- Cl3Cu (C2/m, monoclinic), -3.6% strain along [001], no Poisson relaxation: PBEsol+DMFT maximum dynamically screened moment of a d shell in the paramagnetic state 0.066 Bohr magnetons, largest instantaneous d-shell moment m_inst 0.499 Bohr magnetons, effective mass enhancement 1.024
- Al2GaRhSc3Sn2 (Amm2, orthorhombic): r²SCAN calculated electronic band gap E_g with SOC included 0.00 eV
- C4H (P-3m1, trigonal): r2SCAN+rVV10 magnetic moment 0.00 μB/atom
- CrPd2Rh (P4/mmm, tetragonal): r²SCAN calculated band gap 0.00 eV
- Ga2NTi6 (P4/mmm, tetragonal): r²SCAN compression modulus 142 GPa
- WSe2/HfS2 vdW heterojunction: r2SCAN+rVV10 with HSE06 band edges conduction band offset ΔE_c (positive if lower in the bottom layer) 1.32 eV
- Ca8GaPt2 (C2/m, monoclinic): r²SCAN Fermi-level density of states 0.61 per eV per atom
- TaC (100)/LaCuO2 (01-12) interface: r2SCAN+rVV10 with HSE06 band edges (remark: this method failed a lab check: a barrier's change between two metals on one substrate) n-type barrier height 1.12 eV, p-type barrier height 2.69 eV
- Cu5NiS4 (Pmmn): r²SCAN V/N 15.6 Å³/atom
- CdMg2O4Zn (Cm, monoclinic), neutral antisite Cd on the Zn sublattice, 32-atom supercell, elemental reference states: SevenNet-l3i5 (machine-learned potential) formation energy E_f 1.12 eV
- CrB (Cmcm): r²SCAN logarithmic volume derivative of the magnetic moment 7.44, bulk modulus B 282 GPa; vs observed: bulk modulus 269 GPa (powder, X-ray diffraction under hydrostatic compression)
- In2SiTe(211) slab (I-42d, tetragonal): r2SCAN+rVV10 γ_surf 0.67 J/m^2
- FLi2NiO4P (Pnma, orthorhombic): HSE06 maximum absolute local magnetic moment on Ni (atomic-sphere integration) 1.74 Bohr magnetons
- AsCZr2 (P6_3/mmc, hexagonal): Meep, on r2SCAN+rVV10 WGP ER (λ = 248 nm) 31.7 dB, TM transmittance of the wire-grid polarizer at 248 nm 44 %
- CaNa2O4Ti (I-42m, tetragonal): r²SCAN electron density-of-states effective mass 0.70 m0, effective density of states for electrons at room temperature 1.5e+19 cm^-3, energy separation to the next conduction band 1.14 eV, hole effective mass m_p* 12 m0, m_h* (DOS) 18 m0, effective density of states for holes at room temperature 1.9e+21 cm^-3
- Al3Sn on amorphous HfO2: r2SCAN with HSE06 band edges (remark: a learned potential made the glass; doubtful) p-type barrier height 4.25 eV
- Au4In5Sn3 (R3m): vdW-DF-cx (remark: doubtful: it includes the strain energy of another functional's geometry) E_form -0.19 eV per atom
- Sr2VO(PO4)2 (Cc): r2SCAN+U shear modulus G 57 GPa, E-modulus 144 GPa
- H4IrLi3 (Cmcm, orthorhombic): HSE06 calculated band gap 0.65 eV
- GaMoTa (I4mm, tetragonal): r²SCAN interband imaginary permittivity ε″ at 0.5 eV 11, interband imaginary permittivity ε″ at 0.75 eV 22, interband imaginary permittivity ε″ at 1 eV 30, interband imaginary permittivity ε″ at 1.25 eV 34, interband imaginary permittivity ε″ at 1.5 eV 31, interband imaginary permittivity ε″ at 2 eV 26
- AgBTi (R-3m, rhombohedral): r²SCAN L* value 78, a* coordinate in CIELAB color space 0.00, b* 13, chroma in the CIE L*a*b* colour space 13
- non-crystalline TiO2, Hf atom occupying a Ti site, site-mean value, ε_F = 0 at VBM, reference phases: hafnium (hcp), titanium (ω): r²SCAN (remark: the same calculation in HSE06 failed its lab check; a learned potential made the glass) formation energy in charge state +1 -1.24 eV, formation energy in charge state 0 -1.09 eV, formation energy in charge state -1 1.80 eV
- B6Co21Ta2 (Fm-3m, cubic): r²SCAN V/N 9.8 Å³/atom
- monoclinic ZrO2 (P21/c), La on Zr's site next to Sc on Zr's site: r²SCAN (remark: the host may rearrange around La_Zr–Sc_Zr(0)) metastable (−1/0) defect level above the top of the valence band 0.70 eV